DFT results

formula, space group, system, method, remark, result, experiment
tetragonal Th₂HfGe₂, P4/mbm, -, r2SCAN, -, density 10.76 g/cm³; energy above competing phases 92 meV/atom; cohesive energy 5.88 eV/atom, -
trigonal BaSr₂Bi₂, P3̄m1, -, r2SCAN+rVV10, -, volume 43.8 Å³ per atom, -
Na3Fe4O8, C2/m, -, r2SCAN, -, density 4.21 g/cm³; cohesive energy 4.65 eV/atom, -
D022 VNi3, I4/mmm, -, PBEsol, -, resistivity at 300 K of a square wire 8 nm wide 26.6 μΩ cm, -
wurtzite GaN, P6₃mc, -2% uniaxial strain along [0001], PBEsol, doubtful, mean transverse strain 0.423 %, -
BiCd2VO6, Cmc21, -, r2SCAN, -, density 6.87 g/cm³; energy above competing phases -5 meV/atom; cohesive energy 4.40 eV/atom, -
triclinic CaCdB₂O₅, P1̄, -, r2SCAN, -, calculated least direct gap 3.91 eV, -
rhombohedral MnFeCrTcO₆, R3, -, r2SCAN+U, -, density 5.60 g/cm³; energy above competing phases 59 meV/atom, -
rocksalt BaSe, -, -1% biaxial strain in the (001) plane, HSE06@PBE, -, calculated band gap 2.67 eV, unstrained BaSe (Fm-3m): band gap = 3.6 eV
tetragonal Ta₂Nb₃S₂, I4/mmm, -, r2SCAN, -, density 9.60 g/cm³; energy above competing phases 7 meV/atom; cohesive energy 6.54 eV/atom; states at Fermi level 0.48 per eV per atom, -
rhombohedral Pb₂InSbO₆, R3, -, "an optimally tuned hybrid (PBE-based, with a spin-orbit correction)", -, "calculated excess of the least direct gap over the band gap, by the optimally tuned hybrid 0.86 eV", -
Cu, Fm-3m, +3% uniaxial strain along [111], LDA (VWN), -, calculated band gap 0.00 eV, "unstrained Cu (Fm-3m): band gap = 0 eV (a metal, no gap)"
alpha-Ti, -, -1.6% biaxial strain in the (0001) plane, SevenNet-l3i5 (machine-learned potential), without LO-TO splitting, highest zone-center phonon 103 cm⁻¹, -
cubic EuPt₃B, Fd3̄m, -, r2SCAN, -, density 13.54 g/cm³; energy above competing phases 333 meV/atom; cohesive energy 5.58 eV/atom; states at Fermi level 0.91 per eV per atom, -
GdMg7, Cmcm, -, PBE, -, shear modulus 18 GPa; Young's modulus 45 GPa, -
Hf2ZrTiO8, P-42m, "+1.5% uniaxial strain along [100], other dimensions held", LDA, doubtful, electron effective mass 2.06 electron masses, -